compound & space group & system & measured & method & result \\
\hline
ordered Sc$_{0.5}$Al$_{0.5}$N & P3m1 & -1.5% biaxial strain in the (0001) plane & - & PBEsol & bulk modulus 174 GPa \\
Tl$_{2}$MnSiSe$_{4}$ & I-42m & - & - & r2SCAN & maximum on-site magnetic moment 4.32 μ_B; magnetization 0.00 T; FM stabilisation energy against the most favourable competing order -13 meV per magnetic atom \\
Be3Si2B2O10 & Pbcn & - & - & r2SCAN & strongest IR peak position (770–1250 cm⁻¹) 793 1/cm; relative contribution of the most intense infrared peak in the range 770–1250 cm⁻¹ to the total intensity of the whole spectrum 12 %; integrated intensity of the strongest infrared band in the 770–1250 cm⁻¹ region 1751 km/mol per formula unit; total IR intensity per unit volume between 770 and 1250 cm⁻¹ 61.57 km/mol per Å³ \\
vanthoffite (Na$_{6}$Mg(SO$_{4}$)$_{4}$) & - & - & - & r2SCAN+rVV10 & bulk modulus 46 GPa \\
NiAs-type nickel antimonide & - & - & - & PBEsol & average DOS within approximately ±0.2 eV of the Fermi level 0.521 states/eV per atom; Fermi-surface average of v$_{F}$ 6.581 10⁵ m/s; VRH shear modulus G 56.72 GPa; modulus of elasticity (Hill average) 148.6 GPa; stiffness matrix element C11 196.8 GPa; stiffness matrix element C12 105.3 GPa \\
monoclinic GePO2F5 & C2 & gap: HSE06, wavelength: 589, thickness: 500 & - & r2SCAN with independent particles and HSE06's gap, at long wavelengths & static refractive index in the independent-particle approximation 1.41; Δn(ω→0) in the IPA 0.035 \\
LaB2C4 & Cmmm & - & - & PBEsol, fully quasi-harmonic & PBEsol orientation-averaged coefficient of linear thermal expansion α at 300 K in the full quasiharmonic approximation 4.1 10⁻⁶/K \\
BaLaFe2O6 & P4/mmm & - & - & r2SCAN & magnetization M 0.00 μB/atom \\
CoTeO$_{4}$ & P2$_{1}$/c & - & - & a test of r2SCAN+U's magnetic order (no splitting calculated) & average altermagnetic spin splitting (HSE06) 0.000 eV \\
potassium fluoride & Fm-3m & at 6 GPa & KF (Fm-3m) at ambient pressure: volume 19.11 Å³/atom (diffraction) & WC & volume per atom 16.5 Å3/atom \\
sodium ferrite & I-42d & - & NaFeO2 (orthorhombic, Pna21): formation enthalpy -698.3 kJ/mol (298 K) & r2SCAN+U & heat of formation -1.78 eV/atom \\
MgMn$_{2}$P$_{2}$ & P-4m2 & - & - & r2SCAN+rVV10 & magnetization M 0.00 μB/atom \\
Zr3Tc2Ga3B & P63/mcm & (10-10) surface & - & r2SCAN & work function φ 4.75 eV \\
Li$_{2}$RhGa & F-43m & - & - & PBEsol & bulk modulus 92 GPa \\
AgBiSnSe$_{3}$ & P3m1 & - & - & r2SCAN+rVV10 & crystal density 7.33 g/cm3; decomposition energy (negative if stable) 25 meV/atom; cohesive energy of the solid 3.24 eV/atom \\
GaAl$_{2}$P$_{2}$As & P3m1 & - & - & PBEsol & hole effective mass (harmonic mean over directions) 0.270 mₑ \\